## tetragonal CoIrAl2 in P4/mmm, no. 123
PBE results
remark: doubtful
maximum local spin moment: 0.096 Bohr magnetons

## cubic Co3Rh4Ga in Im-3m, no. 229, double counting: fixed, kelvin: 600
PBEsol+DMFT at 600 K with a fixed double counting results
minimum of the magnetic-ion character at the VBM and at the CBM (DMFT, 0 if gapless or if the gap is set by a wide band): 0.0 %
mean persistent Co moment (DMFT): 1.7 Bohr magnetons

## monoclinic MnThI6 in C2/m, no. 12
r2SCAN+U results
mass per unit volume: 4.39 g/cm3
formation energy with respect to competing phases: 46 meV atom⁻¹

## tetragonal SrNi2GeP in P4/nmm, no. 129
r²SCAN results
bulk modulus K: 66 GPa

## Zr in Fm-3m
PBEsol results
remark: doubtful
bulk resistivity at room temperature: 30.8 μΩ-cm
measured: Zr (P63/mmc): resistivity = 41 μΩ cm (293 K, soft)

## tetragonal Ti5GeSb2 in I4/mcm, no. 140
PBEsol+DMFT at 600 K with a fixed double counting results
minimum of the magnetic-ion character at the VBM and at the CBM (DMFT, 0 if gapless or if the gap is set by a wide band): 0.0 %

## Sr2ZrTiO6 in I4/m
PBE results
mass per unit volume: 5.18 g/cm3
formation energy with respect to competing phases: 13 meV atom⁻¹
E_coh per atom: 6.54 eV/atom

## rhombohedral Li2TiWO6 in R3, no. 146
HSE06 results
atomic volume: 10.5 Å³ per atom

## monoclinic PaUO4Cl2 in Cm, no. 8
r2SCAN+rVV10 results
largest local moment: 0.87 Bohr magnetons
μ_0M_s: 0.00 T
energy advantage of parallel spin alignment over the best alternative arrangement: -8 meV per magnetic atom

## cubic Pd in Fm-3m, no. 225, uniaxially strained by +1.2% along [001]
GFN1-xTB (tight binding) results
atomic volume: 15.8 Å³ per atom
measured: unstrained Pd (Fm-3m): volume = 14.71 Å³/atom (diffraction)

## SrSc4TiRu4 in P4/nmm
r²SCAN results
ΔHf: -0.52 eV/atom

## A15 V3Si, iron-on-vanadium substitution (Fe_V), 1/24 substitution
r2SCAN+rVV10 results
average DOS within approximately ±0.4 eV of the Fermi level: 1.073 states/eV per atom

## Li5Zn2Al5H4 in R-3m
r2SCAN+rVV10 results
atomic volume: 11.7 Å³ per atom

## NiAs-type MgS
r²SCAN results
computed E_gap: 1.54 eV

## fluorite-type LaH2 in Fm-3m, at 2.5 GPa
PBEsol results
bulk resistivity at room temperature: 15.4 μΩ-cm
measured: LaH2 (Fm-3m) at ambient pressure: resistivity = 30 μΩ cm (295 K)

## Li4Se3S in Pmn21
r²SCAN results
mass per unit volume: 2.79 g/cm3
formation energy with respect to competing phases: 73 meV atom⁻¹
E_coh per atom: 3.14 eV/atom

## tetragonal LaNbO4 in I41/amd, no. 141
a learned potential, quasi-harmonic to first order, on a structure that the potential relaxed and DFT didn't results
average linear thermal expansion coefficient at 300 K (machine-learning potential): 1.7 ppm/K
mean αL (ML potential, 300–1000 K): 2.5 ppm/K
Grüneisen γ (300 K, ML potential): 0.31
αV KT (300 K, ML potential): 0.61 MPa/K
a-axis CTE at 300 K (MLIP): -1.6 ppm/K
b-axis CTE at 300 K (ML potential): -1.6 ppm/K
measured: LaNbO4 (C2/c): linear thermal expansion coefficient = 16 10⁻⁶/K (polycrystal, 100% dense, 323 to 773 K, dilatometry); LaNbO4 (fergusonite, C2/c): linear thermal expansion coefficient = 14 10⁻⁶/K (298 to 773 K, undoped, on cooling, dilatometry)

## trigonal AuPd2In in P-3m1, no. 164
PBE results
ΔHf: -0.20 eV/atom

## rhombohedral ZrNi4Cd in R-3m, no. 166
r²SCAN results
mass per unit volume: 9.00 g/cm3
formation energy with respect to competing phases: 80 meV atom⁻¹
E_coh per atom: 4.49 eV/atom
N(EF): 0.75 per eV per atom

## tetragonal Pd2CuHg in I4/mmm, no. 139
r²SCAN results
magnetization M: 0.00 Bohr magnetons per atom

## orthorhombic Cr3CP in Cmcm, no. 63
r²SCAN results
ΔHf: -0.23 eV/atom

## cubic VRuOsGa in F-43m, no. 216
r²SCAN results
computed E_gap: 0.00 eV

## orthorhombic MnPdF4 in Cmmm, no. 65, transition: Curie
r2SCAN linear response results
paramagnetic Curie temperature θp from linear-response theory: -242 K
magnon bandwidth from linear-response theory: 132 meV

## δ-Ni2Al3
PBEsol results
average DOS within approximately ±0.4 eV of the Fermi level: 0.283 states/eV per atom

## trigonal NaHf2BS2 in P-3m1, no. 164
r²SCAN results
mass per unit volume: 7.23 g/cm3
E_coh per atom: 5.74 eV/atom
N(EF): 0.16 per eV per atom

## triclinic Sn9Si16O30S20 in P-1, no. 2
r2SCAN+rVV10 results
shear modulus: 17 GPa
Young's modulus of elasticity: 43 GPa

## tetragonal ZrOS in P4/nmm
r²SCAN results
mass per unit volume: 5.60 g/cm3
formation energy with respect to competing phases: 29 meV atom⁻¹
E_coh per atom: 6.60 eV/atom
measured: ZrOS (cubic, P213): density = 4.87 g/cm³

## rhombohedral PtSnO2 in R-3m, no. 166
PET-OMat-S (machine-learned potential) results
remark: without LO-TO splitting
highest Γ-point phonon frequency: 477 1/cm

## cubic SrCa3F8 in Pm-3m, no. 221, uniaxially strained by +3% along [111]
MACE-MPA-0 (machine-learned potential) results
strain energy Es: 2.806 meV atom⁻¹
σ_uniaxial (tensile > 0): 1.988 GPa

## monoclinic SiO2 in C2, no. 5, biaxially strained by +2% in the (001) plane, cell otherwise fixed
HSE06@PBE results
computed E_gap: 7.28 eV
measured: unstrained SiO2 (phase not stated): band gap = 9.0 eV (300 K)

## In2O in P-3m1
HSE06 results
mass per unit volume: 6.59 g/cm3
measured: In2O (phase not stated): density = 6.99 g/cm³

## hexagonal EuGaBO4 in P63, no. 173
r²SCAN results
remark: the magnetic order is undecided
largest local moment: 6.78 Bohr magnetons
μ_0M_s: 0.97 T
energy advantage of parallel spin alignment over the best alternative arrangement: 1 meV per magnetic atom